Computed values

| Compound | Space group | System | Functional | Result | observed |
|---|---|---|---|---|---|
| CsRbAu2 | Fm-3m | - | r²SCAN+rVV10 | calculated density 7.29 g/cc; energy relative to the most stable decomposition products 21 meV/atom; atomization energy per atom 2.58 eV/atom | - |
| Fe₄SrB₄ | P4₂/n, No. 86 | - | DFT (r2SCAN) | net magnetization 0.0 μB/atom | - |
| PtCo₂Fe | P4/mmm, No. 123 | - | DFT-PBE | mean atomic volume 13 Å³/atom | - |
| Sr3Ga | Fm-3m | - | SevenNet-l3i5 (machine-learned potential) | lowest Γ-point phonon frequency excluding acoustic modes (imaginary reported as negative) 39.77 cm-1 | - |
| Ca₂Tl₂O₅ | Cmc2₁, No. 36 | - | DFT (r2SCAN) | bulk modulus K 108 GPa | - |
| AlLi₂O₂F | P-3m1, No. 164 | - | hybrid DFT (HSE06) | calculated smallest direct gap 8.68 eV | - |
| ordered Cd₀.₆Hg₀.₄Se₀.₂Te₀.₈ | I-4m2, No. 119 | (100) surface, slab thickness = 7.0 Å | PET-OMAD-S+D3(BJ) (machine-learned potential) | surface energy σ 0.5 J/m² | - |
| gamma′-Co₃Ta | - | -1% [001] uniaxial strain | PET-OMat-S (machine-learned potential) | mean atomic volume 12 Å³/atom | unstrained Co3Ta (Pm-3m): volume 12.36 Å³/atom (diffraction) |